DFT (r2SCAN) run on orthorhombic B₂RuZr (space group #62) finished: magnetic moment = 0.0 Bohr magnetons per atom
DFT (r2SCAN) run on scheelite-type yttrium arsenate, 300 K finished: lattice contribution to the thermal conductivity along a within one grain of size 100 nm = 9.0 W/mK, κL along b in a single 100 nm grain = 9.0 W/mK, lattice contribution to the thermal conductivity along c within one grain of size 100 nm = 6.3 W/mK
r2SCAN+rVV10 with HSE06 band edges run on zinc blende aluminum antimonide, Sn replacing Sb (remark: further charges may be stable) finished: (0/-) CTL above the VBM = 0.28 eV, (0/-) CTL below the CBM = 1.48 eV
r2SCAN+rVV10 run on monoclinic Cl₄InKMg (space group #11) finished: potassium electric field gradient (Vzz) = -1.24 ×10²¹ V/m², K-site field-gradient asymmetry parameter = 0.44, magnitude of CQ(K) = 1.81 MHz, highest NQR transition frequency for K = 0.931 MHz, magnesium electric field gradient (Vzz) = 0.51 ×10²¹ V/m², Mg-site field-gradient asymmetry parameter = 0.77
DFT (r2SCAN) run on trigonal Ir₃Mg₂Sn (space group #164) finished: E_f = -0.4 eV per atom
HISS run on WPtAu (space group P4/nmm) (remark: without LO-TO splitting) finished: ω_max(Γ) = 235 cm-1
r2SCAN and r2SCAN+rVV10 run on tetragonal Na₄Se₄Sn (space group #114) (remark: signs depend on the cell's orientation) finished: electro-optic coefficient r41 = -2.49 pm/V, electro-optic coefficient r63 = -1.96 pm/V
DFT (r2SCAN) run on tetragonal Cd₂MgTe₄Zn(103) surface (space group #82) finished: surface formation energy = 0.4 J m⁻²
r2SCAN+rVV10 run on triclinic Br₈Hg₂InTl (space group #2) finished: ⟨q_Bader⟩(Tl) = 0.71 e, ⟨q_Bader⟩(Hg) = 0.74 e, ⟨q_Bader⟩(In) = 1.52 e, ⟨q_Bader⟩(Br) = -0.46 e
DFT (r2SCAN) run on MnNi2Al (space group Fm-3m) finished: lattice parameter along the a axis = 5.765 Å, volumetric mass density = 6.910 g/cc, mean NN distance = 2.496 Å [lab value: a = 5.818 Å (powder, X-ray diffraction)]
r2SCAN+rVV10 run on monoclinic C₅H₉Cl₂O₃V (space group #15) finished: theoretical minimum direct energy gap = 2.15 eV
DFT (r2SCAN) run on trigonal Ge₂PdPt (space group #164) finished: hyperbolic spectral bandwidth Δ(ħω) = 0.00 eV, average interband ε₂ between 800 and 2500 nm = 24
r2SCAN+rVV10 run on amorphous Nb76Hf24 oxide (remark: a learned potential made the glass) finished: ε∞ = 4.43, ε_static = 21.4
HISS run on SrZrSe3 (space group Pnma), (010) surface, 3.9 Å film finished: surface ionization potential (IP) = 7.0 eV
DFT (r2SCAN) run on trigonal O₆PbPuTi (space group #163) finished: magnetic moment = 0.2 Bohr magnetons per atom
DFT (r2SCAN) run on orthorhombic ordered Ga₀.₃₇₅Al₀.₆₂₅ (space group #65) finished: absorptive part of the interband relative permittivity at 0.5 eV = 138, absorptive part of the interband relative permittivity at 0.75 eV = 56, absorptive part of the interband relative permittivity at 1 eV = 35, absorptive part of the interband relative permittivity at 1.25 eV = 39, absorptive part of the interband relative permittivity at 1.5 eV = 49, absorptive part of the interband relative permittivity at 2 eV = 21
DFT (r2SCAN) run on rhombohedral Ga₃La₄ (space group #148) finished: absorptive part of the interband relative permittivity at 3 eV = 10, absorptive part of the interband relative permittivity at 5 eV = 6.6
PBEsol+DMFT run on tetragonal Al₄CuNiRh₆ (space group #139), +2.4% biaxial (001) strain at constant perpendicular cell length finished: maximum dynamically screened moment of a d shell in the paramagnetic state = 0.828 μB, highest instantaneous on-site magnetic moment of the d electrons = 1.161 μB
GFN1-xTB (tight binding) run on Ga4AlInN6 (space group Cmmm), +1.6% uniaxial strain along [001] finished: energy difference ΔE with respect to the unstrained lattice = 1.691 meV atom⁻¹, uniaxial stress σ (positive in tension) = 2.928 GPa
r2SCAN+rVV10 run on RbNpS2 (space group R-3m) finished: mean energy of the filled sulfur 3p states measured from the valence band edge = -3.30 eV
r2SCAN+U run on Ga2VMoO6 (space group C2/c) finished: hole effective mass along the b axis = 13 m_e, mh at 15° to the (100) plane normal = 17 m_e, hole eff. mass (15° from c) = 32 m_e
r2SCAN+U run on monoclinic CuO₅SrTe (space group #15) finished: Neel temperature = 9.6 K, mean-field estimate of the ordering temperature = 14 K, Curie–Weiss temperature = -15 K, bandwidth of spin-wave excitations = 9.4 meV, largest spin-wave velocity = 5.4 km s⁻¹, lowest magnon velocity = 1.5 km s⁻¹
r2SCAN with HSE06's shift run on glassy Ta₀.₅₆Ge₀.₃₃Ti₀.₁₁O₂.₂₈ (remark: a learned potential made the glass) finished: theoretical Tauc band gap = 4.711 eV, refractive index at a wavelength of 633 nm = 1.964
DFT (r2SCAN) run on ZnS(110)–La₂Ni₃ interface finished: areal energy density of the interface = -2.16 J m⁻²
DFT (r2SCAN) run on rhombohedral Ga₃Pd₄ (space group #148) finished: Pd 4d partial density of states at the Fermi level per eV per Pd atom = 0.24, Ga 4s partial density of states at the Fermi level per eV per Ga atom = 0.083, Ga 4p partial density of states at the Fermi level per eV per Ga atom = 0.27
r2SCAN+rVV10 run on trigonal GdISi (space group #164) finished: bare Drude plasma energy = 3.58 eV, unscreened plasma energy (minimum over polarisation directions) = 0.41 eV, position of the lowest plasmon resonance = 16.08 eV, percentage of solar radiation absorbed by an opaque slab = 53 %, hyperbolic spectral bandwidth Δ(ħω) = 1.15 eV
r2SCAN+rVV10 run on MgZn2Te3 (space group Cc), at 300 K finished: phononic part of the thermal conductivity for heat flow along the crystallographic a axis = 12 W/mK, κph ∥ b = 11 W/mK, κL along c = 12 W/mK
hybrid DFT (HSE06) run on trigonal yttrium oxyfluoride, F monovacancy (remark: further charges may be stable) finished: full width at half maximum of the emission band at 300 K for hole capture at charge 0 = 0.75 eV
r2SCAN with HSE06 band edges run on Si(001)–Gd₃Si₅ interface, with La segregated at the interface (remark: this method failed its lab check; 4f levels left out) finished: Schottky barrier height for electrons = 0.20 eV, Schottky barrier height for holes = 0.92 eV
DFT (r2SCAN) run on SrGeO3 (space group P212121) finished: conduction-band effective mass along c = 0.41 m_e, electron effective mass along the a axis = 0.43 m_e, me*[010] = 0.44 m_e
DFT (r2SCAN) run on monoclinic IrLa₂Rh (space group #11) finished: real part of the dielectric function at 633 nm = 2.0, imaginary permittivity ε″ at 633 nm = 27
DFT (r2SCAN) run on trigonal AgF₆IrMg (space group #163) finished: E above hull = 59 meV atom⁻¹, atomisation energy per atom = 4.08 eV per atom, volumetric mass density = 5.73 g/cc, E_form (SOC) = -2.208 eV per atom